{"compound": "cubic Na2S(111) deposited on trigonal Ag2BaS2(0001)", "method": "r2SCAN+rVV10", "separation work [J/m²]": 0.89, "minimum atom–atom distance between film and substrate [Å]": 2.66, "dipole potential step across the interface [eV]": -2.36}
{"compound": "Cd3AlB8", "space_group": "P6/mmm", "method": "DFT (PBEsol)", "lowest zone-center optical phonon frequency (negative if imaginary) [cm^-1]": -69.93}
{"compound": "Ni6GaGe", "space_group": "P4/mmm", "method": "r2SCAN meta-GGA", "bare Drude plasma energy [eV]": 2.70, "lowest plasmon energy [eV]": 18.05, "−Re(ε)/Im(ε) at a wavelength of 633 nm": 0.51, "solar energy absorption of an opaque layer [%]": 32, "T_vis of a 10 nm film [%]": 18, "width of the energy range where the principal components of Re ε differ in sign [eV]": 0.00}
{"compound": "cubic VRh3(111) deposited on hexagonal PrBr3(10-10)", "method": "r2SCAN+rVV10", "minimum atom–atom distance between film and substrate [Å]": 2.48, "dipole potential step across the interface [eV]": 0.63}
{"compound": "(001) NiPbBi2 surface", "space_group": "Pnma", "system": "NM calculation", "method": "DFT (PBEsol)", "electron work function [eV]": 3.9}
{"compound": "MgSiAs2", "space_group": "C222", "system": "(601) surface", "method": "r2SCAN meta-GGA", "remark": "may be polar", "surface formation energy [J/m²]": 0.8}
{"compound": "Li6BeZrF12", "space_group": "I41/amd", "method": "r2SCAN meta-GGA", "distance to the convex hull [meV atom⁻¹]": 10, "cohesive energy (E_coh) [eV/atom]": 4.93, "volumetric mass density [g/cm^3]": 3.12, "experiment": "density = 3.06 g/cm³ (single crystal, X-ray density)"}
{"compound": "CaGeSiO5", "space_group": "C2/c", "system": "antisite silicon on the germanium sublattice", "method": "r2SCAN with HSE06 band edges", "E(1+/0) - E_VBM [eV]": 1.22, "E_CBM - E(1+/0) [eV]": 4.50}
{"compound": "NaBa4Ga2B8O18Br3", "space_group": "P42nm", "method": "r2SCAN+SOC", "hole-band spin splitting [meV]": 0.00, "magnitude of the conduction-band spin splitting [meV]": 0.00}
{"compound": "TaFeB", "space_group": "P-62m", "method": "r2SCAN meta-GGA", "mean onsite force constant of the tantalum atoms [N/m]": 308, "mean onsite force constant of the iron atoms [N/m]": 241, "mean onsite force constant of the boron atoms [N/m]": 186}
{"compound": "Ag3NiBr2F6", "space_group": "C2/m", "method": "r2SCAN+U", "ωp [eV]": 0.53, "rms electron group velocity at EF [×10⁵ m/s]": 1.03, "product of electrical resistivity ρ and carrier mean free path λ [×10⁻¹⁶ Ω m²]": 211, "smallest intraband plasma frequency [eV]": 0.42, "largest intraband plasma frequency [eV]": 0.69, "best-axis ρλ [×10⁻¹⁶ Ω m²]": 159}
{"compound": "TiCoAl", "space_group": "I4mm", "system": "-0.5% uniaxial strain along [001]", "method": "DFT-LDA", "cell volume per atom [Å³ per atom]": 13}
{"compound": "Sr2Hf3O8", "space_group": "C2/m", "system": "interstitial Hf", "method": "r2SCAN with HSE06 band edges", "ZPL (h⁺ capture at q = +3) [eV]": 4.10, "lattice reorganization energy λ (h⁺ capture, initial q = +3) [eV]": 1.07, "peak emission energy Eem for hole capture at charge +3 (if radiative) [eV]": 3.03, "free-to-bound emission linewidth at room temperature (hole capture in charge state +3) [eV]": 0.69}
{"compound": "kieserite-type CoSO4·H2O", "method": "r2SCAN+U", "magnetic moment [Bohr magnetons per atom]": 0.0}
{"compound": "amorphous Al45Ge39B16 oxide", "method": "r2SCAN+rVV10", "remark": "a learned potential made the glass", "gravimetric density [g/cm^3]": 3.544, "elastic modulus (E) [GPa]": 89.545, "average coordination number of the cations": 4.221, "average nearest-neighbor bond length [Å]": 1.743, "formation energy [eV/atom]": -2.438}
{"compound": "Cu2O", "space_group": "Fd-3m", "system": "hole carriers", "method": "r2SCAN+SOC", "remark": "The undoped crystal's own electrons and holes change the coefficient by 10 μV/K or more up to 10¹⁸ per cm³ at 900 K, and the second set's often at heavier doping and lower temperature too. Those values hang on the gap, and on giving electrons and holes the same relaxation time. r2SCAN usually makes a gap too narrow. HSE06 gives these bands a gap of 2.55 eV", "maximum power factor per unit relaxation time (PF/τ) at room temperature [×10¹⁰ W/(m K² s)]": 12, "maximum power factor per unit relaxation time (PF/τ) at 600 K [×10¹⁰ W/(m K² s)]": 34, "maximum power factor per unit relaxation time (PF/τ) at 900 K [×10¹⁰ W/(m K² s)]": 55}
{"compound": "Ni12As5", "space_group": "I4/m", "method": "r2SCAN meta-GGA", "DOS at the Fermi level [per eV per atom]": 0.59}
{"compound": "La3CuN3", "space_group": "P4/mmm", "method": "r2SCAN+rVV10", "calculated band gap [eV]": 0.0}
{"compound": "Rb3K3FeBr8", "space_group": "C2/m", "method": "r2SCAN+U+rVV10", "μ_0M_s [T]": 0.082}
{"compound": "Pt(111) on top of SiO2(0001) (quartz type)", "method": "r2SCAN+rVV10", "remark": "this method failed a lab check: a work of adhesion's change between two substrates", "ideal work of separation (W_sep) [J/m²]": 0.400, "W_adh (upper limit 2 × metal surface energy) [J/m²]": 0.402, "Young–Dupré contact angle [°]": 144}
{"compound": "BaLaAuTe2Se", "space_group": "Cmcm", "method": "r2SCAN+rVV10", "effective mass of holes in the a direction [m0]": 0.27, "hole eff. mass (b direction) [m0]": 0.59, "hole effective mass along c [m0]": 1.5}
{"compound": "Ti8C5", "space_group": "R-3m", "method": "r2SCAN meta-GGA", "ρ(300 K) for 8 nm × 8 nm wire (r2SCAN, SOC-corrected where applicable) [μΩ cm]": 78.7, "τ_Drude (300 K, r2SCAN, SOC-corrected where applicable) [fs]": 30.5, "r2SCAN Ziman electron-phonon resistivity at 77 K, SOC-corrected where applicable [μΩ cm]": 2.32, "unscreened plasma frequency (r2SCAN, spin-orbit corrected where applicable) [eV]": 1.92, "relative increase in electron-phonon resistivity with temperature at room temperature in r²SCAN (spin-orbit correction included, if any) [% per K]": 0.477, "resistivity anisotropy ρ_max/ρ_min": 1.23}
{"compound": "PbTe2", "space_group": "Pa-3", "system": "conduction-band electrons", "method": "r2SCAN+SOC", "remark": "The undoped crystal's own electrons and holes change the coefficient by 10 μV/K or more up to 10¹⁹ per cm³ at 300 K, up to 10²⁰ at 600 K and up to 10²¹ at 900 K, and the second set's often at heavier doping and lower temperature too. Those values, of which some even have their sign reversed, hang on the gap, and on giving electrons and holes the same relaxation time. r2SCAN can close a real gap. HSE06 gives these bands no gap", "S (300 K, doping 1e+18 cm⁻³) [μV/K]": -36, "S (300 K, doping 1e+19 cm⁻³) [μV/K]": -212, "S (300 K, doping 1e+20 cm⁻³) [μV/K]": -199, "S (300 K, doping 1e+21 cm⁻³) [μV/K]": -66}
{"compound": "Mn3Ni4Al", "space_group": "I4/mmm", "method": "r2SCAN meta-GGA", "DOS at the Fermi level [per eV per atom]": 0.42}
{"compound": "α-Co2SiO4", "method": "r2SCAN+D4", "cell volume per atom [Å³ per atom]": 10, "experiment": "volume = 10.51 Å³/atom (2 K, diffraction)"}
{"compound": "Na4HgTl3", "space_group": "P-4m2", "method": "r2SCAN meta-GGA", "formation energy from the elements [eV/atom]": -0.2}
{"compound": "(111) PbSn3O8 surface", "space_group": "P2", "method": "r2SCAN+rVV10", "remark": "may be polar", "surface formation energy [J/m²]": 1.6}
{"compound": "monoclinic HfO2", "system": "magnesium-tantalum pair (Mg_Hf–Ta_Hf)", "method": "PBE0", "E(1-/2-) - E_VBM [eV]": 5.43, "E(2-/3-) - E_VBM [eV]": 6.03}
{"compound": "Y3Hf3TaN8", "space_group": "R-3m", "method": "HSE06 hybrid DFT", "calculated band gap [eV]": 0.0}
{"compound": "YCo4Ga8", "space_group": "I4/mmm", "system": "neutral missing gallium atom (14-fold site), 26 atoms per supercell", "method": "DFT-LDA", "N(E) within ~0.4 eV of EF [states/eV per atom]": 0.706}
{"compound": "Cs2GdTbTe4", "space_group": "P-3m1", "method": "r2SCAN+rVV10", "mh (∥ ab) [m0]": 0.45}
{"compound": "SrNi3Zn6", "space_group": "R3m", "method": "r2SCAN meta-GGA", "interband ε2 at 0.5 eV": 108, "interband ε2 at 0.75 eV": 65, "interband ε2 at 1 eV": 43, "interband ε2 at 1.25 eV": 33, "interband ε2 at 1.5 eV": 30, "interband ε2 at 2 eV": 17}